Calculated properties

Formula  Symmetry  System  Functional  Result  measured
rock-salt cesium iodide (CsI)  -  -  PBEsol  average linear thermal expansion coefficient at 300 K 40.59 10⁻⁶/K; Grüneisen constant γ at 300 K 1.659; isobaric heat capacity C_p at T = 300 K 52.64 J/(mol K); entropy S at T = 298.15 K 126.20 J/(mol K)  CsI (B2, Pm-3m): heat capacity = 52.6 J/(mol K) (298.15 K); CsI (CsCl structure, Pm-3m): Grüneisen parameter = 2 (298 K, thermal expansion data); CsI (Pm-3m): linear thermal expansion coefficient = 49 10⁻⁶/K (293 K), standard entropy = 123.1 J/(mol K) (298.15 K, evaluated compilation)
IrLiSb  P4/nmm  element: Sb  PBEsol, harmonic, at constant volume  PBEsol harmonic phonon heat capacity C_V at 298 K 68.1 J/(mol K)  -
fluorite-type barium fluoride (BaF2)  -  -  PBEsol  average linear thermal expansion coefficient at 300 K 17.98 10⁻⁶/K; Grüneisen constant γ at 300 K 1.682; isobaric heat capacity C_p at T = 300 K 71.64 J/(mol K); entropy S at T = 298.15 K 95.43 J/(mol K)  Grüneisen parameter = 1.797 (fluorite, 298 K), heat capacity = 72.2 J/(mol K) (298 K), standard entropy = 23.03 cal/(mol K) (298 K)
Ta2CrB2  P4/mbm  -  PBEsol, quasi-harmonic to first order, at constant pressure  C_p at 300 K (PBEsol) 97.0 J/(mol K)  -